According to DFT-r2SCAN, Ta5Ge3 in I4/mcm has a theoretical density of 14.15 g/cc, a formation energy with respect to competing phases of -62 meV per atom, an energy of cohesion of 6.82 eV atom⁻¹ and a total DOS at the Fermi energy of 0.41 per eV per atom. According to vdW-DF2, the (110) surface of MnP-type NiSi in Pnma (7.0 Å film) has a workfunction of 4.6 eV. Experiment gives NiSi (Pnma) a work function of 4.84 eV. At the DFT-r2SCAN level, LaBO3 in Pnma (remark: without LO-TO splitting) shows a highest-frequency Γ mode without LO–TO splitting of 1377 cm⁻¹. According to r2SCAN+rVV10, KLaMgCl₆ in P3, trigonal has a theoretical density of 3.27 g/cc and an energy of cohesion of 4.12 eV atom⁻¹. According to DFT-PBEsol, B19 MoIr in Pmma has a mean atomic volume of 15 Å3/atom. Measurements on MoIr (Pmma) find a volume of 14.64 Å³/atom (diffraction). At the an independent-particle absorption spectrum (r2SCAN, shifted to HSE06's gap) level, NaCuSe in P6₃/mmc, hexagonal (gap: HSE06, wavelength: 808, thickness: 500) shows a calculated optical absorption edge minus bandgap of 0.00 eV, a refractive index n (λ = 808 nm) of 2.70 and a birefringence at 808 nm of 0.688. According to r2SCAN0, RaSr₂Cl₆ in Immm, orthorhombic has an E_f of -2.9 eV atom⁻¹. According to r2SCAN+rVV10, Sc₂Rh₃Pb (001) in P4/mmm, tetragonal has a workfunction of 4.1 eV.